First-principles data

ordered Hf₀.₅Zr₀.₅ (P-6m2, hexagonal) | LDA | net magnetization: 0.0 μB/atom
Au3Al (Pmmn) | r2SCAN | main component Vzz of the EFG tensor at Al: -1.28 ×10²¹ V/m² | asymmetry parameter η of the Al EFG tensor: 0.63 | Al quadrupolar coupling constant CQ (absolute value): 4.53 MHz | max. NQR freq. (Al): 1.28 MHz
B2 Co1 (P6₃/mmc, hexagonal) | r2SCAN (remark: without LO-TO splitting) | highest Γ-point phonon frequency: 699 cm^-1
K2 O2 Sn1 (P2₁2₁2₁, orthorhombic) | r2SCAN (remark: signs depend on the cell's orientation) | piezoelectric stress coefficient e14: 0.08 C/m² | piezoelectric stress coefficient e25: 0.10 C/m² | piezoelectric stress coefficient e36: 0.06 C/m²
Ca4 O9 Ta2 (P-3c1, trigonal), at 600 K | r2SCAN | 50% thermal conductivity accumulation frequency at 100 nm grain size: 65 cm^-1 | 90% thermal conductivity accumulation frequency at 100 nm grain size: 224 cm^-1
In1 Mg3 Pt4 (I4/mmm, tetragonal) | r2SCAN | spectral extent of optical hyperbolicity: 0.00 eV | mean imaginary dielectric constant ε₂ due to interband transitions at wavelengths of 800 to 2500 nm: 21
Al6 Mo1 O16 Sr4 (I-4m2, tetragonal), mobile electrons | r2SCAN+SOC (remark: The electrons are so heavy that they may hop rather than move in bands, which the calculation assumes) | Seebeck coefficient at 900 K and a carrier concentration of 1e+18 cm⁻³: -744 uV/K | Seebeck coefficient at 900 K and a carrier concentration of 1e+19 cm⁻³: -546 uV/K | Seebeck coefficient at 900 K and a carrier concentration of 1e+20 cm⁻³: -346 uV/K | Seebeck coefficient at 900 K and a carrier concentration of 1e+21 cm⁻³: -139 uV/K
Al1 Fe2 Zn1 (I4/mmm, tetragonal), Sn_Zn, 1 in 9 | PBEsol+DMFT | largest screened d-shell local moment in the paramagnetic phase: 1.742 μ_B | largest unscreened (instantaneous) d-shell local moment: 2.232 μ_B
Y2IrAgAl4 (Amm2) | r2SCAN | product of resistivity and electron mean free path along the least favourable axis: 44.7 ×10⁻¹⁶ Ω m²
Ba2 Ca1 Cu2 Mo1 O8 (P4/mmm, tetragonal) | r2SCAN+U | distance between the nearest molybdenum and oxygen atoms: 1.86 Å | distance between the nearest copper and oxygen atoms: 1.95 Å | distance between the nearest calcium and oxygen atoms: 2.49 Å | distance between the nearest barium and oxygen atoms: 2.75 Å
Fe9 Rh7 (Pm-3m, cubic) | r2SCAN | volume per atom: 13 Å^3/atom
SrLaCuTe2S (Cmcm) | HSE06+SOC | intrinsic S at 600 K: -43 uV/K | intrinsic S at 900 K: -73 uV/K
Ba2 La1 O6 Os1 (Fm-3m, cubic) | r2SCAN | energy above the hull (EAH): 6 meV/atom | energy of cohesion: 5.99 eV/atom | theoretical density: 7.30 g/cm3 | ΔHf (incl. SOC): -2.673 eV/atom
Br6 Eu4 O1 (P6₃mc, hexagonal) | r2SCAN+rVV10 | one-dimensional r.m.s. amplitude of vibration of europium atoms at 0 K: 0.041 Å | one-dimensional r.m.s. amplitude of vibration of oxygen atoms at 0 K: 0.059 Å | one-dimensional r.m.s. amplitude of vibration of bromine atoms at 0 K: 0.050 Å
α-Al₂O₃, Cr_Al, in the growth that favours it most | r2SCAN with HSE06 band edges (remark: further charges may be stable) | E_form at the VBM (q = +2): -2.54 eV | E_form at the VBM (q = +1): -1.68 eV | E_form at the VBM (q = 0): 0.29 eV | E_form at the VBM (q = -1): 6.69 eV | E_form at the VBM (q = -2): 14.54 eV
Mn1 O6 Si2 Zn1 (C2/c, monoclinic) | HSE06 | max. abs. magnetic moment per Mn atom (within atomic spheres): 4.24 μ_B
Cl6 Cs2 Hf1 (Fm-3m, cubic) | r2SCAN | lowest zone-centre optic mode frequency (negative when imaginary): 48.76 cm^-1
Ca1 Lu2 O4 (Fd-3m, cubic) | r2SCAN | modulus of elasticity in shear: 51.7 GPa | elastic modulus: 137 GPa | Poisson coefficient: 0.32 | theoretical density: 7.20 g/cm3 | bulk modulus: 130 GPa | AU: 0.57; vs observed: Ca1 Lu2 O4 (CaFe2O4 type, Pnma): density 8.09 g/cm³ (single crystal, X-ray diffraction)
Rb3WO3F3 (R3), +1.5% shear strain between [1-100] and [11-20] | HSE06+BSE | ground-state direct-exciton binding energy: 3.292 eV | first bright exciton energy EX: 4.321 eV | real part of the complex refractive index at 589 nm with excitonic effects: 1.675
C1 O2 (Pbcn, orthorhombic), at 1.5 GPa | HSE06+BSE | ground-state direct-exciton binding energy: 4.192 eV | real part of the complex refractive index at 589 nm with excitonic effects: 1.554; vs observed: C1 O2 (solid, Pa-3) at ambient pressure: refractive index 1.41 (at 589 nm)
Fe1 O4 Y1 (I4₁/amd, tetragonal) | r2SCAN+U | energy above the hull (EAH): 204 meV/atom | theoretical density: 4.38 g/cm3
Ca2 O7 Si2 Zn1 (P-42₁m, tetragonal) | r2SCAN | powder SHG coefficient: 0.05 pm/V | max. d_SHG (all polarizations parallel): 0.07 pm/V | Miller's rule coefficient Δ: 0.008 pm/V
La1 Mo1 O6 Sc1 (P312, trigonal) | r2SCAN shifted to the HSE06 gap | ordinary refractive index at 589 nm: 2.29 | refractive index along the c axis at 589 nm: 2.23
Br3 Rh1 Te6(11-20) slab (R-3c, rhombohedral), outermost layer Br, subsurface Te₂Br₂, from the bulk band edges | r2SCAN+rVV10 | surface ionization potential: 6.1 eV
AlSb (F-43m) | r2SCAN+D3 (remark: without LO-TO splitting) | highest Γ-point phonon frequency: 319 cm^-1; vs observed: highest zone-centre phonon 319 cm⁻¹ (infrared reststrahlen reflectivity)
ordered W₀.₆Mo₀.₄N (Cm, monoclinic), +1% biaxial strain in the (001) plane | WC | DOS within ~0.2 eV of EF: 0.535 states/eV per atom
Mn1 Pt5 (Cmmm, orthorhombic), -1% biaxial strain in the (010) plane | PBEsol | lowest zone-centre optic mode frequency (negative when imaginary): 97.27 cm^-1
a-HfO₂-TiO₂-SiO₂ (molar ratio 50:26:24) | r2SCAN (remark: a learned potential made the glass) | ε(0): 15.830
C₁₈H₁₈N₂S₂ (Cc, monoclinic) | r2SCAN+rVV10 | number of electrons in occupied 3p states per S atom: 4.1 | DOS-weighted average of E − E_VBM over occupied S 3p states: -2.18 eV
InGaZnO4 (P2/m), N on O's site next to a vacancy of Zn, an ordered alloy | r2SCAN (remark: the host may rearrange around N_O–v_Zn(+5); N_O–v_Zn(+5) may not be converged; N_O–v_Zn(+3) can rearrange into a lower defect; the host may rearrange around N_O–v_Zn(+3); N_O–v_Zn can rearrange into a lower defect) | (+5/+3) defect level above the top of the valence band: -0.54 eV
Al3 Ba3 In2 (P6₃/mmc, hexagonal) | r2SCAN (remark: metallic, and in good metals electrons carry most of the heat) | B/G ratio: 1.62 | vl: 3.62 km/s | transverse sound velocity: 2.11 km/s | Debye sound velocity vD: 2.34 km/s | Debye temperature θD: 222 K | minimum lattice contribution to the thermal conductivity: 0.44 W m-1 K-1
PuSi2 (I41/amd) | r2SCAN (remark: metallic, and in good metals electrons carry most of the heat) | B/G ratio: 1.62 | vl: 4.49 km/s | transverse sound velocity: 2.61 km/s | Debye sound velocity vD: 2.90 km/s | Debye temperature θD: 324 K | minimum lattice contribution to the thermal conductivity: 0.76 W m-1 K-1